Simulation summary

Task: estimate the PBEsol result for Sc2RuBe (P4/mmm).
Answer: volume per atom 16 Å^3/atom

Q: What does r2SCAN give for Lu4Ir2Sb3 (P-3m1)?
A: The volume per atom is 25 Å^3/atom.

Q: What does MACE-MPA-0 (machine-learned potential) give for CdS$_4$Zn$_3$ (P3m1)?
A: The volume per atom is 22 Å^3/atom.

Q: What does r2SCAN give for CaFO$_8$P$_3$ (P2$_1$)?
A: The volume per atom is 14 Å^3/atom.

Q: What does r2SCAN give for Pd$_3$S$_4$Se$_2$ (C2/c)?
A: The volume per atom is 23 Å^3/atom.

Q: What does MACE-MPA-0 (machine-learned potential) give for A15 Nb3Ge (Pm-3n)?
A: The volume per atom is 17 Å^3/atom.
Experimentally, Nb3Ge (Pm-3n) has a volume of 17.25 Å³/atom (diffraction).

Task: estimate the PBE result for zinc-blende BrCu.
Answer: volume per atom 23 Å^3/atom
Measurements on it find a volume of 23.09 Å³/atom (diffraction).

Task: estimate the r2SCAN result for CsZn2AlTe4 (C222).
Answer: volume per atom 33 Å^3/atom